Computed values

PBEsol run on MnAl₂Ge, (001)-oriented slab, approximately 8 Å thick, indexed in the unit cell of the ordered structure finished: density of states within about 0.2 eV of the Fermi energy = 0.473 states/eV per atom, largest on-site spin moment = 0.297 Bohr magnetons
r2SCAN with HSE06 band edges run on Bi2(SeO3)3 in P21/c, Mg on Bi's site, site 4e at 0.33 0.13 0.69, in the growth that favours it most finished: E_f(q = -1, E_F = E_VBM) = 3.01 eV
r2SCAN run on Cu₁₃Si₂ in P-1, (2-10) surface plane finished: specific surface energy = 1.43 J m⁻²
r2SCAN run on Cd₂P₂O₇ in P-1 finished: total (electronic + ionic) dielectric constant = 8.9
r2SCAN+rVV10 run on C₁₆H₁₆Cl₂O₂Sn in Cc finished: m_e* at 10° from a = 44 m₀, effective mass of electrons along the crystallographic b axis = 46 m₀
r2SCAN run on ordered SnSe₀.₅S₁.₅ in R-3m finished: theoretical minimum vertical band gap = 1.077 eV
r2SCAN+rVV10 shifted to the HSE06 gap run on Nb₃TeCl₇ in P-3m1 finished: RI at 589 nm (polarization ⊥ c) = 2.41, n (E ∥ c, λ = 589 nm) = 2.46
r2SCAN+rVV10 run on C₁₀H₂₂MgN₄O₁₆P₄ in P-1 finished: EFG tensor eigenvalue V_zz for Mg = -0.96 ×10²¹ V/m², asymmetry parameter η of the Mg EFG tensor = 0.56, Mg NQCC (absolute value) = 4.63 MHz, highest nuclear quadrupole resonance frequency of magnesium = 1.32 MHz
HSE06 run on C₉H₁₂CuN₄O₄ in P-1 finished: maximum absolute local magnetic moment on Cu (atomic-sphere integration) = 0.74 Bohr magnetons
r2SCAN run on ordered ScHf₀.₅Ti₀.₅N₂ in P2/m finished: Ti NQCC (absolute value) = 2.84 MHz, highest nuclear quadrupole resonance frequency of titanium = 0.572 MHz
r2SCAN+rVV10 run on SrYbI4 in P2/m finished: electron mass parallel to the c-axis = 0.48 m₀, effective mass of electrons along the crystallographic b axis = 0.49 m₀, conduction-band effective mass along the bc-plane normal = 0.86 m₀
revPBE run on spinel ZnFe2O4 in Fd-3m finished: elastic stiffness coefficient c33 = 198 GPa, elastic stiffness coefficient c44 = 75.2 GPa, elastic stiffness coefficient c66 = 75.2 GPa; vs measured: C44 = 75.9 GPa (single crystal, 0 K, ultrasound velocity)
r2SCAN run on CaPb₂MoO₆ in C2/m finished: theoretical electronic band gap = 1.56 eV
rev-vdW-DF2 run on Li₂CdSnBr₆ in R3 finished: theoretical minimum vertical band gap = 2.567 eV
r2SCAN+rVV10 run on La₂ZrSe₅ in Pnma finished: bulk modulus = 71 GPa
HSE06 run on CuBe₂GaTe₄ in I-42m finished: magnetic moment = 0.00 μB/atom
r2SCAN+rVV10 run on Co(NH₃)₆(SeCN)Cl₂ in C2/m finished: avg. Bader vol. (Co) = 7.7 Å^3, avg. Bader vol. (C) = 11.0 Å^3, avg. Bader vol. (N) = 14.2 Å^3, avg. Bader vol. (H) = 3.4 Å^3, avg. Bader vol. (Se) = 34.9 Å^3, avg. Bader vol. (Cl) = 34.3 Å^3
r2SCAN run on RaAc₂PtO₅ in P4/mbm finished: Ra-projected ⟨ω_ph⟩ = 63 cm⁻¹, Pt-projected ⟨ω_ph⟩ = 148 cm⁻¹, Ac-projected ⟨ω_ph⟩ = 109 cm⁻¹, O-projected ⟨ω_ph⟩ = 349 cm⁻¹
r2SCAN+U run on brannerite-type CoV₂O₆, at T = 600 K finished: κ_L,a = 2.4 W/mK, κ_L along b = 4.1 W/mK, κ_L,c = 2.4 W/mK
r2SCAN run on HgCrO₄ in P2₁/c finished: mercury 5d occupation number per atom = 9.8, DOS-weighted average of E − E_VBM over occupied Hg 5d states = -4.91 eV, chromium 3d occupation number per atom = 3.9, DOS-weighted average of E − E_VBM over occupied Cr 3d states = -3.89 eV, oxygen 2p occupation number per atom = 4.7, DOS-weighted average of E − E_VBM over occupied O 2p states = -2.59 eV
r2SCAN run on MoZn₂Al in P4/mmm finished: Mo 4d partial density of states at the Fermi level per eV per Mo atom = 1.31, Zn 3d partial density of states at the Fermi level per eV per Zn atom = 0.013, Al 3p partial density of states at the Fermi level per eV per Al atom = 0.18
r2SCAN+rVV10 run on RbAgSrCl₄ in P2₁/m finished: EFG tensor eigenvalue V_zz for Rb = -3.26 ×10²¹ V/m², asymmetry parameter η of the Rb EFG tensor = 0.42, Rb NQCC (absolute value) = 10.5 MHz, highest nuclear quadrupole resonance frequency of rubidium = 5.42 MHz, EFG tensor eigenvalue V_zz for Ag = -5.40 ×10²¹ V/m², asymmetry parameter η of the Ag EFG tensor = 0.36
r2SCAN run on NdGeBO₅ in P2₁/c finished: wavenumber ν̃ of the most intense IR line = 1112 cm⁻¹, integrated IR intensity (strongest peak) = 1197 km/mol, sum of IR intensities = 6542 km/mol, ω_LO,max = 1208 cm⁻¹
BLYP run on zinc-blende CuCl in F-43m finished: lattice parameter along the a axis = 5.561 Å; vs measured: a = 5.42 Å (ZnS type)
r2SCAN+rVV10 run on Tl2GeCl2F4 in C2/m finished: m*_h,b = 0.61 m₀, hole effective mass at 20° from the c axis = 5.2 m₀, m_h at 20° to the (100) plane normal = 6.1 m₀
r2SCAN with HSE06 band edges run on AgMgVO₄ in Pnma, vacant O site, 4c (0.38, 0.25, 0.71) (remark: further charges may be stable) finished: zero-phonon line for hole capture in charge state 0 = 2.00 eV, Franck–Condon shift for hole capture at charge 0 = 0.87 eV, mean energy of the phonons coupled to hole capture by a centre of charge 0 = 37 meV, classical NMP hole-capture barrier (initial charge state 0) = 0.36 eV, PL peak position for radiative hole capture by the 0 charge state = 1.13 eV, free-to-bound emission linewidth at room temperature (hole capture in charge state 0) = 0.54 eV
r2SCAN run on V₄Mn₃Rh in P4/mmm finished: wavelength of the reflectance dip = 430 nm, reflectance at the dip minimum = 50 %
r2SCAN run on RaGa₂ in P6/mmm finished: EFG tensor eigenvalue V_zz for Ra = -20.6 ×10²¹ V/m², asymmetry parameter η of the Ra EFG tensor = 0.00, EFG tensor eigenvalue V_zz for Ga = 4.67 ×10²¹ V/m², asymmetry parameter η of the Ga EFG tensor = 0.00, Ga NQCC (absolute value) = 19.3 MHz, highest nuclear quadrupole resonance frequency of gallium = 9.66 MHz
HSE06 run on CaLi₂Zn₂ in I4/mmm finished: volume per atom = 21.0 Å3/atom
r2SCAN+rVV10 shifted to the HSE06 gap run on CsSrSmBr₆ in P-31c finished: n(0) = 1.70, electronic contribution to the dielectric constant = 2.88, refractive index n (λ = 589 nm) = 1.73, static electronic birefringence = 0.004, optical birefringence at 589 nm = 0.004, reciprocal dispersive power = 32
r2SCAN+rVV10 with HSE06 band edges run on ordered Hg₀.₂₅Cd₀.₇₅Te in I-42m, substitutional Er on the Hg site, Δμ at the growth limit of lowest defect ΔH_f finished: E_f(q = +1, E_F = E_VBM) = 0.46 eV, E_f(q = 0, E_F = E_VBM) = 1.60 eV
HSE06 with r2SCAN's spin-orbit shift run on YOBr/HfSeS heterobilayer finished: theoretical bandgap of the bottom layer = 1.41 eV, theoretical bandgap of the top layer = 5.89 eV